| Formula | Space group | Theory | Remark | Bulk modulus [GPa] | experiment |
|---|---|---|---|---|---|
| tetragonal LiIrSn₄ | I4/mcm, tetragonal | r2SCAN | - | 80 | - |
| epsilon-Cu₁₅Si₄ | - | r2SCAN | - | 164 | - |
| orthorhombic Freon 12 | Fdd2, orthorhombic | r²SCAN+D4 | - | 7 | - |
| monoclinic Cr₇S₈ | C2/m, monoclinic | MACE-MPA-0 (machine-learned potential) | not the ground state | 40 | - |
| monoclinic MnPtS₄ | C2/m, monoclinic | r²SCAN+rVV10 | - | 41 | - |
| tetragonal Nb₅Ge₂As | I4/mcm, tetragonal | r2SCAN | - | 194 | - |
| tetragonal Mg₄CuAu₅ | P4/mmm, tetragonal | r2SCAN | - | 101 | - |
| monoclinic Na₅ReO₆ | C2/m, monoclinic | r2SCAN | - | 65 | - |
| monoclinic La₆Sb₃TeSe₂ | C2/m, monoclinic | r²SCAN+rVV10 | - | 63 | - |
| monoclinic Zr₈C₄N₃ | C2/m, monoclinic | r²SCAN+rVV10 | - | 225 | - |
| tetragonal ZrZn₁₂ | I4/mmm, tetragonal | r2SCAN | - | 107 | - |
| NdFeB4 | Pbam | r2SCAN | - | 160 | - |
| trigonal ZrSnS₂Se₂ | P3̄m1, trigonal | rVV10 | - | 37 | - |
| Ca4CdO5 | C2/m | r2SCAN | - | 122 | - |
| Sc2TiNbCN3 | P63mc | PBEsol | - | 257 | - |
| SmCuS2 | P21/c | r2SCAN | - | 84 | - |
| orthorhombic VCr₂C | Cmcm, orthorhombic | r2SCAN | - | 302 | - |
| monoclinic Ca₄Pd₄ZnHg | C2/m, monoclinic | PBEsol | - | 71 | - |
| monoclinic copper thiogallate | Cc, monoclinic | PBEsol | doubtful: it relaxed to a cell whose proportions differ from the given one's by over 8% | 88 | CuGaS2 (I-42d): bulk modulus = 97 GPa |
| triclinic SnTa₂MoTeSe₂S₃ | P1̄, triclinic | r2SCAN | - | 63 | - |
| tetragonal YPd₂Au | P4/mmm, tetragonal | r2SCAN | - | 136 | - |
| K3RbIn2Sb2 | Pm | MACE-MPA-0 (machine-learned potential) | - | 13 | - |
| NaBiMnCl6 | P-31c | r²SCAN+U+rVV10 | - | 26 | - |
| Ca2MnVO6 | P21/c | r2SCAN | - | 195 | - |
| tetragonal Mo₃Pt₁₂Al | P4/mmm, tetragonal | PET-OMat-S (machine-learned potential) | - | 237 | - |
| orthorhombic CsRbC₂O₄ | Pmc2₁, orthorhombic | r²SCAN+rVV10 | - | 33 | - |
| monoclinic Ag₄Sn | C2/m, monoclinic | PET-MAD-S 1.6 (machine-learned potential) | doubtful | 76 | - |
| kyanite (Al2SiO5) | P-1 | r2SCAN | - | 192 | bulk modulus = 193 GPa (kyanite, with K' = 4) |
| ZnZrO3 | R-3 | rigid-ion Morse (force field) | - | 148 | - |
| rhombohedral RuInF₆ | R3̄m, rhombohedral | PBEsol | not the ground state | 14 | - |
| α-PbO2-type zinc(II) fluoride | - | r2SCAN | - | 110 | ZnF2 (P42/mnm): bulk modulus = 105 GPa |
| monoclinic Ba₂Bi₂O₂Se₃ | C2/m, monoclinic | SevenNet-l3i5 (machine-learned potential) | - | 29 | - |